When AlB2-type niobium diboride is calculated with DFT-r2SCAN, the formation enthalpy is -0.76 eV/atom. In experiments on NbB2 (P6/mmm), the formation enthalpy is -255.9 kJ/mol, or -0.8841 eV/atom (298 K, fluorine bomb calorimetry).
We ran r2SCAN+rVV10 on Sr3Ca3As4P2 in P-62m, no. 189 (T = 600 K) and found that its a-axis phonon thermal conductivity κph is 1.7 W/mK, its lattice thermal conductivity along [010] is 1.7 W/mK and its c-axis lattice thermal conductivity is 1.8 W/mK.
When NaOs2O2Br6 in Immm, no. 71 is calculated with r2SCAN+rVV10, the volume per atom is 22.8 Å³ per atom.
We ran DFT-r2SCAN on Sc2MgAg in P4/mmm, no. 123 and found that its resistivity × MFP, worst axis is 19.9 ×10⁻¹⁶ Ω m².
When Tl3Y2SbS6 in C2/m, no. 12 is calculated with DFT-HSE06, the computed bandgap energy is 1.45 eV.
We ran DFT-r2SCAN on Ba2AgGa in P21/m, no. 11 and found that its L* is 76, its a* (CIELAB colour) is 2, its yellowness (b*) is 10 and its CIELAB chroma C* is 10.
We ran DFT-PBEsol on VNb2Mo4 in R3m and found that its volume per atom is 16.0 Å³ per atom.
When Ca4MgSe5(10-17) in R-3m, no. 166 (outermost layer a half layer of Mg, subsurface Se, from the bulk band edges) is calculated with r2SCAN+rVV10, the valence band maximum below the vacuum level is 4.97 eV.
We ran DFT-r2SCAN on the (011) surface of Mg2V2O7 in C2/c (ending in 2 O over O) and found that its computed surface bandgap Eg is 3.20 eV.
We ran r2SCAN+rVV10 on a wolframite indium niobate (110)/cubic lead sulfide (110) junction and found that its work of separation W_sep is 0.623 J/m2, its minimum interfacial distance is 2.36 Å and its dipole-induced potential shift at the interface is 0.413 eV.
We ran DFT-r2SCAN on Au4InSnSb2 in I4/mmm and found that its density of states at the Fermi level with spin-orbit coupling is 0.39 per eV per atom.
We ran r2SCAN+rVV10 on Ag2SnTe3 in Imm2, no. 44 and found that its bulk modulus B0 is 43 GPa.
When Bi2Ge3O9 in P63/m, no. 176 is calculated with DFT-HSE06, the computed minimum direct band gap is 4.53 eV, the computed Eg (with SOC) is 4.37 eV and the computed smallest same-k valence-to-conduction gap with SOC is 4.37 eV.
When KIrH2Cl8 in P-1, no. 2 is calculated with r2SCAN+rVV10, the mean combined spin moment of each Ir atom and the polarization it induces is 2 μ_B.
When La2Lu2Te2SeS in P2/m, no. 10 is calculated with DFT-PBEsol, the longitudinal wave speed cL in a polycrystal is 3.818 km/s, the aggregate shear-wave velocity VS is 1.983 km/s and the θD^el is 221.9 K.
We ran DFT-r2SCAN on HfTaSi3C5 in Cm and found that its computed bandgap energy is 0.00 eV.